Calculated properties

crystal	space group	system	observed	functional	remark	theoretical E_gap [eV]
Ba2AgP	R-3m	-	-	HSE06	-	1.1
MgTe	F-43m	-2.4% uniaxial strain along [001]	unstrained MgTe (zincblende, F-43m): band gap 3.4 eV (direct, low temperature)	mBJ	-	3.4
Li2O	P42/mnm	(101) surface, 10.0 Å film	bulk Li2O (Fm-3m): band gap 8.0 eV	HSE06	-	4.1
Ca3Ga2O6	I4/mmm, no. 139	-	-	HSE06	-	3.3
Ti4MoRu3	P4/mmm, no. 123	-	-	vdW-DF-C09	-	0.0
C12H32CaO19	C2, no. 5	-	-	HSE06	-	6.5
In3AlP2Sb2	Pmm2	-	-	HSE06	-	0.8
YScN2	P4/mmm	-	-	GW (G0W0 from r²SCAN)	-	1.1
C4H5N3O5	P-1, no. 2	pressurized to 3 GPa	-	rVV10	-	2.2
Ca3Sn2O7	Amm2	-	-	HSE06	-	4.0
Sr5V3O13	P63/m	-	-	HSE06	-	3.5
CsTlSb	P-1, no. 2	-	-	HSE06	-	0.1
V2W3	R-3m, no. 166	-	-	r²SCAN+D3(BJ)-ATM	-	0.0
Ag4RuO5	P4/mbm, no. 127	-	-	HSE06	-	0.0
Ti4InSnC2	P-6m2	(11-20) surface, 7.8 Å film	-	r²SCAN+SOC	-	0.0
MgCu2TiTe4	Fmm2, no. 42	-	-	HSE06	-	1.4
SrAu2S2	I4_1/amd, no. 141	-	-	r²SCAN+rVV10	-	1.8
Sr2GaNbO6	Fm-3m, no. 225	-	Sr2GaNbO6 (I4/m): band gap 3.8 eV (powder, diffuse reflectance)	HSE06	-	4.9
LiTa3Si6N12	P63/mcm	-	-	r²SCAN	-	0.0
MoF3	R-3c, no. 167	-	-	PBEsol+SOC	not the ground state	0.6
InHF2	P63/mmc	-	-	mBJ	-	3.6
FrRbAg2Te2	P-3m1, no. 164	sheared by +1.12% between the [11-20] and [1-100] axes	-	HISS	-	1.5
(NH4)4P4O12	Cmce, no. 64	-	-	HSE06	-	7.3
Al4NPAs2	Amm2, no. 38	fixed Ga4NPAs2 cell	-	r²SCAN	-	0.0